Computed values

At the DFT-HSE06 level, orthorhombic Y3O4Br in #63 shows a ΔE_f of -3.49 eV per atom.
According to DFT-r2SCAN, Sc5HfZn4 in P4/mmm has a volume-normalised absorption cross-section of a small spherical particle in water over 400–700 nm of 18 μm²/μm³ and a volume-normalised absorption cross-section of a small spherical particle in water over 700–1350 nm of 7.6 μm²/μm³.
According to PBEsol+D3(BJ), monoclinic C20H12As4S4 in #15 (remark: doubtful: it includes the strain energy of another functional's geometry) has a ΔE_f of 0.13 eV per atom.
At the r²SCAN+U level, an orthorhombic TiMnSb2O8(010) slab in #65 (outermost layer 2 O, subsurface MnTiSb2O4) shows an outward displacement of the outermost O atoms relative to the slab centre of 0.06 angstrom.
According to DFT-r2SCAN, tetragonal AlSrGeF in #129 (at 300 kelvin) has a v_median of heat carriers along the axis of smallest κ of 1.9 km/s and a median τ of heat-carrying phonons along the direction of lowest κ of 27 ps.
According to DFT-r2SCAN, stannite CdCu2SiTe4 has a ΔE_f of -0.23 eV per atom.
At the DFT-PBEsol level, Zn3CdSSe2Te in Cm (remark: doubtful) shows a mean clamped-ion dielectric constant of 7.747 and a direction-averaged n(0) of 2.783.
At the HSE06+BSE level, tetragonal sulfur trioxide in #114 (4 GPa) shows an E_b^exc of the direct-exciton ground state of 1.960 eV, a photon energy of the first optically allowed exciton resonance of 6.143 eV and a refractive index at 589 nm including excitonic effects of 1.748.
According to DFT-r2SCAN, tetragonal Zn4Au2Pt3Rh3 in #139 (ε = -2.4% along [001], all other strain components zero) has a lowest optical phonon frequency at Γ (imaginary shown as negative) of 73.81 cm-1.
According to GW (G0W0@PBE), monoclinic ordered Zr0.5Ti0.5O2 in #5 (+3% (001) biaxial strain) has a calculated band gap E_g of 4.57 eV. When unstrained Zr0.5Ti0.5O2 (alloy, Pbcn) is measured, the band gap is 3.65 eV (diffuse reflectance at room temperature).
According to r²SCAN+rVV10 with HSE06 band edges, CsBr(110) with a Nb3B4(001) overlayer (remark: this method failed a lab check: a barrier's change between two metals on one substrate) has an electron injection barrier of 1.10 eV and a hole injection barrier of 4.47 eV.
At the DFT-PBEsol level, L10 FeNi (under uniaxial strain of -1.5% in the [100] direction) (remark: not the ground state) shows a density of states N(E) averaged over approximately E_F ± 0.4 eV of 1.247 states/eV per atom, a max. atomic spin moment m_s of 2.300 μ_B, a strain-induced change in total energy of 2.166 meV atom⁻¹ and a uniaxial stress σ (positive in tension) of -4.598 GPa. Experiment gives unstrained Fe0.5Ni0.5 (alloy, Fm-3m) an ordered moment of 2.6 μB (for Fe, neutron diffraction and magnetometry).
According to MS0, orthorhombic Ti3Ta2C5 in #71 has a density of states N(E) averaged over approximately E_F ± 0.2 eV of 0.263 states/eV per atom.
According to rev-vdW-DF2, Cs2Hg3I8 in Cm has a cell volume per atom of 44.9 Å³/atom. When Cs2Hg3I8 (Cm) is measured, the volume is 45.23 Å³/atom (294 K, diffraction).
At the DD-RSH-CAM with spin-orbit coupling level, sillenite-type TiBi12O20 shows a calculated band gap E_g of 3.78 eV. In experiments on it, the band gap is 3.1 eV (sillenite, single crystal).
According to r²SCAN+SOC, Co2ZnGe in P4/mmm has an orbital contribution to the Co magnetic moment with spins oriented along the a axis of 0.031 μ_B.
According to DFT-r2SCAN, tetragonal Zr2SiSb3 in #115 has a principal EFG component V_zz at the Zr site of -1.99 ×10²¹ V/m², an EFG asymmetry parameter η at the Zr site of 0.60, a Zr quadrupolar coupling constant C_Q (absolute value) of 8.47 MHz, a highest ν_NQR(Zr) of 2.39 MHz, a principal EFG component V_zz at the Si site of -6.43 ×10²¹ V/m² and an EFG asymmetry parameter η at the Si site of 0.00.
At the r²SCAN+SOC level, monoclinic SnCdCu2Se3S in #8 (remark: The undoped crystal's own electrons and holes change the coefficient by 10 μV/K or more up to 10¹⁹ per cm³ at 300 K, up to 10²⁰ at 600 K and up to 10²⁰ at 900 K, and the second set's often at heavier doping and lower temperature too. Those values, of which some even have their sign reversed, hang on the gap, and on giving electrons and holes the same relaxation time. r2SCAN usually makes a gap too narrow. HSE06 gives these bands a gap of 0.71 eV) shows a smallest principal value of intrinsic σ/τ at room temperature of 0.28 ×10¹⁸ per Ω m s, a smallest principal value of intrinsic σ/τ at 600 K of 1.2 ×10¹⁸ per Ω m s and a smallest principal value of intrinsic σ/τ at 900 K of 2.5 ×10¹⁸ per Ω m s.
According to DFT-r2SCAN, Ca3IrN3 in P63/m has an electronic density of states N(E_F) with SO coupling of 0.48 per eV per atom and an atomisation energy per atom including spin-orbit effects of 4.65 eV per atom.
According to DFT-r2SCAN, wurtzite boron phosphide in #186 (at 600 kelvin) has a third-order force as a percentage of the second-order force for classical thermal displacements of 14, a percentage share of four-phonon interactions in the scattering of heat-conducting phonons of 5 and a percentage of lattice thermal conductivity from wave-like tunnelling of 0.00.
At the DFT-r2SCAN level, monoclinic In2AlMgSr2 in #8 shows a density of states N(E) averaged over approximately E_F ± 0.4 eV of 0.394 states/eV per atom, a highest zone-center phonon frequency of the computed cell of 238.2 cm-1 and a ΔE_mix vs. Cm Sr2MgIn3 and Cm Sr2MgAl3 of -6.635 meV atom⁻¹.
At the DFT-r2SCAN level, orthorhombic HfCuKSe2S in #63 (at 300 kelvin) shows a 50% thermal conductivity accumulation frequency at 100 nm grain size of 52 cm-1 and a 90% thermal conductivity accumulation frequency at 100 nm grain size of 126 cm-1.
According to r²SCAN with HSE06 band edges, a v_{O} center in monoclinic HfGe2O6 in #15 (Wyckoff position 8f (0.13, 0.49, 0.95)) has a transition level ε(+2/0) measured from the VBM of 2.88 eV, a transition level ε(+2/0) measured down from the CBM of 3.09 eV, a transition level ε(0/−1) measured from the VBM of 4.92 eV, a transition level ε(0/−1) measured down from the CBM of 1.04 eV, a transition level ε(−1/−2) measured from the VBM of 5.00 eV and a transition level ε(−1/−2) measured down from the CBM of 0.96 eV.
According to r²SCAN with HSE06 band edges, Ni/c-BN(001) (remark: this method failed its lab check) has an electron injection barrier of 3.64 eV and a hole injection barrier of 2.14 eV.